Calculations on CoIr₆Ga₅ [Immm] with DFT-r2SCAN yield a magnetisation μ_0M of 0.18 T and a spin polarization at E_F of 15 %.
With r²SCAN+U, we obtain for BiFe₂GaO₆ [C2/c] an E above hull of 119 meV per atom, a mass density of 5.87 g/cm^3 and a ΔE_f with SOC of -1.577 eV per atom.
Calculations on Sr2Rh2Zn3 [C2/m] with DFT-r2SCAN yield a temperature coefficient of resistance (TCR) at room temperature of 0.35 % per K, a volume resistivity at 77 K of 5.1 μΩ cm, a 300 K resistivity of a 8 nm line along the most conductive of the three axes of 30 μΩ cm, a current-weighted electron mean free path at room temperature of 7.5 nm, a transport relaxation time τ_tr (Drude model, 300 K) of 13 fs and an electronic thermal conductivity from the Wiedemann–Franz law at room temperature of 28 W m-1 K-1.
Calculations on YRhNpO₆ [P-31c] with DFT-r2SCAN yield a Np spin moment magnitude (with SOC) of 0.97 Bohr magnetons and a net spin magnetic moment including spin–orbit interaction of 0.94 μB per formula unit.
With r²SCAN+rVV10, we obtain for trigonal SrZn₂As₂ (10-11) covered by orthorhombic LaRh (010) a shortest film–substrate distance of 2.59 Å and an interface dipole barrier of -0.813 eV.
Calculations on SrCaSb4 [P-1] with optB88-vdW yield a density of electronic states g(E) within roughly 0.4 eV on either side of the Fermi level of 0.306 states/eV per atom.
With DFT-r2SCAN, we obtain for Fe and Mo on each other's sites in FeMo3S4 [P-1] (charge: 0) an energy cost of swapping two nearby atoms of 1.81 eV.
With r²SCAN+rVV10, we obtain for Sn₂Sb₂Se₅ [P-3m1] a mean on-site interatomic force constant (IFC) for Sn of 50 N/m, a mean on-site interatomic force constant (IFC) for Sb of 65 N/m and a mean on-site interatomic force constant (IFC) for Se of 60 N/m.
With r²SCANh, we obtain for Cd₃Zn₁₂RuSe₁₆ [I-42m] a mass density of 5.41 g/cm^3 and an energy above the convex hull of competing phases of 80 meV per atom.
Calculations on holes in ZrSi₂O₆ [C2/c] with r²SCAN + SOC yield a Seebeck coefficient α for a doping density of 1e+18/cm³ at 600 K of 801 uV/K, a Seebeck coefficient α for a doping density of 1e+19/cm³ at 600 K of 603 uV/K, a Seebeck coefficient α for a doping density of 1e+20/cm³ at 600 K of 405 uV/K and a Seebeck coefficient α for a doping density of 1e+21/cm³ at 600 K of 210 uV/K.
With CAM-B3LYP, we obtain for K2Hg3Sn2S8 [Aea2] (on the r2SCAN+rVV10 structure) a calculated direct band gap of 5.56 eV.
Calculations on TmGaO₃ [P6₃cm] with DFT-HSE06 yield a formation energy per atom of -2.9 eV per atom.
With DFT-HSE06, we obtain for C10H12Br2O2 [P-1] a calculated direct band gap of 3.26 eV and a calculated band gap with SOC of 3.26 eV.
Calculations on La₂Ni₂Sn [P4/mbm] with DFT-r2SCAN (remark: metallic, and in good metals electrons carry most of the heat) yield a ratio of bulk modulus to shear modulus of 2.81, a longitudinal sound velocity of 3.70 km s⁻¹, a shear sound velocity of 1.82 km s⁻¹, an average speed of sound of 2.04 km s⁻¹, a Debye temperature (Θ_D) of 216 K and a κ_min of 0.51 W m-1 K-1.
With DFT-PBEsol, we obtain for the (110) facet of PdSn [Pnma] (slab thickness = 8.3 Å) a surface energy of 1.3 J/m2.
Calculations on Ti6ZrMoC4 [R3m] with DFT-r2SCAN yield an average volume per atom of 14 A^3/atom.
With r²SCAN+rVV10 with HSE06 band edges, we obtain for a missing cesium atom in anti-CdCl2-type cesium oxide a (0/+) CTL above the VBM of 0.68 eV, a (0/+) CTL below the CBM of 1.58 eV, a (−/0) CTL above the VBM of 0.78 eV and a (−/0) CTL below the CBM of 1.49 eV.
Calculations on SrYGa [Cmcm] with DFT-r2SCAN yield a resistivity–mean free path product along the worst axis of 457 ×10⁻¹⁶ Ω m².
Calculations on CaPtTeO₆ [P312] (temperature: 300, mass of: Pt, mass: 73.0) with Boltzmann equation in r²SCAN, with Pt's mass set to 73 yield an off-diagonal share of the phonon thermal conductivity at room temperature from r2SCAN Boltzmann transport with one atomic species assigned a different mass of 1.02 %, a relative weight of four-phonon processes in the scattering of heat-conducting phonons at room temperature after changing the mass of one atomic species (r2SCAN Boltzmann transport) of 4.3 %, a κ-weighted median phonon MFP at room temperature with mass substitution on one element (Boltzmann transport, r2SCAN meta-GGA) of 46.0 nm, a κ_L along a at room temperature (BTE, r2SCAN, one element's mass modified) of 18.06 W m-1 K-1, a b-direction κ_ph at room temperature from the Peierls–Boltzmann equation at the r²SCAN level, with one element assigned a different atomic mass of 18.06 W m-1 K-1 and a κ_L along c at room temperature (r2SCAN BTE, mass of one atomic species changed) of 5.82 W m-1 K-1.
Calculations on holes in K₃AuGe₄ [Pmmn] with HSE06 + SOC yield a Seebeck coefficient α for a doping density of 1e+18/cm³ at room temperature of 579 uV/K, a Seebeck coefficient α for a doping density of 1e+19/cm³ at room temperature of 380 uV/K, a Seebeck coefficient α for a doping density of 1e+20/cm³ at room temperature of 182 uV/K and a Seebeck coefficient α for a doping density of 1e+21/cm³ at room temperature of 54 uV/K.
Calculations on Rb2CuNiO4 [Fdd2] with r²SCAN+U yield a total magnetic moment per atom of 0.0 μB per atom.
With DFT-r2SCAN, we obtain for YCuSe2 [P1] an E above hull of 80 meV per atom, a cohesive energy per atom of 4.62 eV per atom and a mass density of 5.35 g/cm^3. When YCuSe2 (trigonal, P-3) is measured, the density is 5.57 g/cm³ (X-ray).
With PBE+D3, we obtain for Hg₇InS₆Cl₅ [P-1] an average volume per atom of 25 A^3/atom. Measurements on it find a volume of 25.02 Å³/atom (293 K, diffraction).
With r²SCAN+rVV10, we obtain for BaGe₂Te₄ [I4/m] an interband contribution to ε_2 at 3 eV of 10 and an interband contribution to ε_2 at 5 eV of 11.